Computed values

1. monoclinic Pb$_3$(AsO$_4$)$_2$ (P2$_1$/c, no. 14): r²SCAN+rVV10 ρ 7.69 g/cm³, decomposition energy ΔE$_d$ (compound minus competing phases) -64 meV per atom, cohesion energy 4.44 eV/atom [measured: density = 7.8 g/cm³]
2. (110)-oriented cubic TaNbTc$_2$ surface (Fm-3m, no. 225), 4.5 Å thick film: LDA (VWN) (remark: doubtful) N(E) within ~0.2 eV of E$_F$ 0.955 states/eV per atom
3. Ba3Ga3VSi2O14 (P321): r²SCAN ρ 4.98 g/cm³, cohesion energy 5.76 eV/atom
4. VFe2 (I4/mmm): r²SCAN E$_{form}$ -0.13 eV/atom
5. orthorhombic AuMo$_2$S$_4$Cl (Pmm2, no. 25): r²SCAN+rVV10 ρ 5.62 g/cm³, decomposition energy ΔE$_d$ (compound minus competing phases) 51 meV per atom, cohesion energy 4.47 eV/atom
6. CeIrSi (Pnma), temperature: 1200: PET-OMat, by classical dynamics at 300 K linear CTE at 300 K (MD, universal potential) 16.3 ×10⁻⁶ K⁻¹
7. tetragonal ZrCu (P4/nmm, no. 129): MACE-MPA-0 (machine-learned potential) E$_{form}$ -0.14 eV/atom
8. MgCNi3 (Pm-3m), -1.2% biaxial strain in the (001) plane: PBEsol N(E) within ~0.2 eV of E$_F$ 0.855 states/eV per atom, free-carrier plasma energy averaged over all directions 3.408 eV, in-plane Drude plasma frequency 3.420 eV, bare c-axis plasma frequency ω$_p$,c 3.383 eV, bulk resistivity × MFP, directional mean 10.90 10⁻¹⁶ Ω m², product of resistivity and electron mean free path in the ab plane 10.96 10⁻¹⁶ Ω m² [measured: unstrained MgCNi3 (Pm-3m): plasma energy = 2.11 eV (polycrystal, 300 K, Drude-Lorentz fit to infrared conductivity)]
9. hexagonal GaTe (P63/mmc), sheet, 3 layers: r²SCAN+D3(BJ) cleavage energy E$_{cl}$ 0.25 J m-2
10. hexagonal AlO(OH) (P6$_3$mc, no. 186), gap: G0W0: the Bethe-Salpeter equation (on r²SCAN's bands, from G0W0's gap) calculated lowest dipole-allowed excitonic transition energy (using the G_0W_0 gap) 8.96 eV
11. anatase TiO$_2$ (I4$_1$/amd, no. 141), pressurized to 5 GPa: PBE volume 11.4 Å³/atom [measured: TiO2 (I41/amd) at ambient pressure: volume = 12.01 Å³/atom (diffraction)]
12. orthorhombic Ag$_2$CrO$_4$ (Fddd, no. 70): HSE06 calculated bandgap 1.57 eV [measured: Ag2CrO4 (phase not stated): band gap = 1.8 eV (approximate value)]
13. tetragonal Ca$_2$GeAsN$_2$ (P4mm, no. 99): r²SCAN volume 16.0 Å³/atom
14. rhombohedral HoCuSnCl$_6$ (R3, no. 146): PBEsol ρ 3.84 g/cm³
15. orthorhombic La$_2$Zn$_5$Pb (Cmcm, no. 63): r²SCAN ρ 7.68 g/cm³, decomposition energy ΔE$_d$ (compound minus competing phases) 8 meV per atom, cohesion energy 2.73 eV/atom, D(E$_F$) 0.46 per eV per atom
16. tetragonal RbLiMgI$_4$ (I-4, no. 82), compare: mixture: PBEsol volume V from the PBE functional revised for solids (PBEsol) 40.99 Å³/atom, E$_f$ (PBEsol) -1.199 eV/atom